La$_2$InCuSi$_2$ (P-6m2), with the lattice vectors of La$_2$AgCuSi$_2$ / MS-PBEl / N(E) within ~0.2 eV of E$_F$: 0.691 states/eV per atom
(11-20) InSnBi surface (P3m1), 5.1 Å slab / PBEsol / N(E) within ~0.2 eV of E$_F$: 0.458 states/eV per atom
Si$_2$S$_3$ (R-3m) / rVV10 / N(E) within ~0.2 eV of E$_F$: 0.247 states/eV per atom
Ca$_3$Pd$_2$Sn$_3$ (C2/m) / HSE12s / N(E) within ~0.2 eV of E$_F$: 0.358 states/eV per atom
Fe3AlGe (R-3m), (10-11) surface, 12.6 Å film / r2SCAN / N(E) within ~0.2 eV of E$_F$: 0.517 states/eV per atom / spin polarization P close to the Fermi level: -19.47 % / highest spin magnetic moment among all atomic sites: 2.739 μB
NbNiCu$_2$ (P4mm), with the lattice vectors of MoNiCu$_2$ / PBEsol / N(E) within ~0.2 eV of E$_F$: 0.616 states/eV per atom / average v$_F$: 4.354 10⁵ m/s
SrMnSb$_2$ (P4/nmm) / mBEEF (remark: not the ground state) / N(E) within ~0.2 eV of E$_F$: 0.575 states/eV per atom / spin polarization P close to the Fermi level: -15.29 % / highest spin magnetic moment among all atomic sites: 3.899 μB; vs lab value: SrMnSb2 (orthorhombic Pnma): ordered moment = 4 μB (single crystal, for Mn, 80 K, single-crystal neutron diffraction)
CuMo$_8$ (I4/mmm) / r2SCAN / N(E) within ~0.2 eV of E$_F$: 0.740 states/eV per atom
Ti$_3$S$_4$Se$_2$ (Cm) / r2SCAN+rVV10 / N(E) within ~0.2 eV of E$_F$: 0.137 states/eV per atom
BaAs$_3$ (C2/m), biaxially strained by +0.8% in the (001) plane / PBEsol / N(E) within ~0.2 eV of E$_F$: 0.113 states/eV per atom / E$_{strain}$: 0.740 meV/atom / average in-plane normal stress (+ tensile, − compressive): 0.577 GPa
TiFeCuIn (F-43m) / LAK (remark: not the ground state; doubtful) / N(E) within ~0.2 eV of E$_F$: 0.447 states/eV per atom / average v$_F$: 4.485 10⁵ m/s / spin polarization P close to the Fermi level: -1.35 % / highest spin magnetic moment among all atomic sites: 2.847 μB
α′-Ag$_3$In, uniaxial [111] strain of +3.6% / MVS / N(E) within ~0.2 eV of E$_F$: 0.288 states/eV per atom / average v$_F$: 12.70 10⁵ m/s
HfZrV2Si2 (I4mm), on the lattice of HfZrNb2Si2 / r2SCAN / N(E) within ~0.2 eV of E$_F$: 0.554 states/eV per atom
V6N (P-31m), on the lattice of Ti6N / r2SCAN-L / N(E) within ~0.2 eV of E$_F$: 1.722 states/eV per atom
Ag7Pt (C2/m) / HSE06 / N(E) within ~0.2 eV of E$_F$: 0.248 states/eV per atom
Mn2RuSi (F-43m) / PBEsol (remark: doubtful) / N(E) within ~0.2 eV of E$_F$: 0.311 states/eV per atom / average v$_F$: 2.387 10⁵ m/s / spin polarization P close to the Fermi level: 79.04 % / highest spin magnetic moment among all atomic sites: 2.513 μB
AgSn$_2$ (Fm-3m) / HSEsol (remark: doubtful) / N(E) within ~0.2 eV of E$_F$: 0.483 states/eV per atom / average v$_F$: 11.50 10⁵ m/s
InPt$_2$Te$_3$ (P-3m1) / PBEsol / N(E) within ~0.2 eV of E$_F$: 0.417 states/eV per atom / polycrystalline shear modulus in the Voigt-Reuss-Hill approximation: 30.14 GPa / polycrystalline Young's modulus (Hill): 79.48 GPa / C$_{11}$: 124.3 GPa / C$_{12}$: 48.56 GPa / C$_{13}$: 59.79 GPa
Cd$_5$Cu (P4/mmm) / MS-PBEl / N(E) within ~0.2 eV of E$_F$: 0.359 states/eV per atom
Ba$_2$In$_7$Sn (P-4m2), under an applied pressure of 0.5 GPa / LDA (remark: doubtful) / N(E) within ~0.2 eV of E$_F$: 0.292 states/eV per atom
Hf3Ti2In (Cmmm), at 3 GPa / r2SCAN+D3(BJ) / N(E) within ~0.2 eV of E$_F$: 1.103 states/eV per atom
GeTe (Cmc2$_1$), with the lattice vectors of SiTe / SCAN+rVV10 / N(E) within ~0.2 eV of E$_F$: 0.184 states/eV per atom / average v$_F$: 3.475 10⁵ m/s
Ti$_4$Zn (I4/mmm), biaxially strained by -2.4% in the (100) plane / HSE06 / N(E) within ~0.2 eV of E$_F$: 0.748 states/eV per atom / E$_{strain}$: 15.77 meV/atom / average in-plane normal stress (+ tensile, − compressive): -6.570 GPa
W2NiSi (P4/mmm) / r2SCAN / N(E) within ~0.2 eV of E$_F$: 0.540 states/eV per atom / average v$_F$: 4.979 10⁵ m/s
Ag2Sn5 (C2/m) / HSE06 / N(E) within ~0.2 eV of E$_F$: 0.352 states/eV per atom
CuZn$_2$Ge (P6$_3$/mmc), with the lattice vectors of IrZn$_2$Ge / OFR2 / N(E) within ~0.2 eV of E$_F$: 0.316 states/eV per atom
V4AgCuC2 (P-6m2) / r2SCAN / N(E) within ~0.2 eV of E$_F$: 0.707 states/eV per atom
Ti$_2$GaC (R3m), uniaxial [1-100] strain of +2% / LDA / N(E) within ~0.2 eV of E$_F$: 0.340 states/eV per atom / average v$_F$: 4.282 10⁵ m/s
Fe$_2$ZrGe$_2$ (I4/mmm), with the lattice vectors of Fe$_2$ZrSi$_2$ / PBEsol / N(E) within ~0.2 eV of E$_F$: 0.791 states/eV per atom
Au2InBi2 (P21/m) / PBEsol (remark: doubtful) / N(E) within ~0.2 eV of E$_F$: 0.357 states/eV per atom
BeZnGe$_2$Bi$_4$ (I-4) / r2SCAN / N(E) within ~0.2 eV of E$_F$: 0.063 states/eV per atom
PtCoO$_2$ delafossite / LDA / N(E) within ~0.2 eV of E$_F$: 0.135 states/eV per atom / average v$_F$: 6.320 10⁵ m/s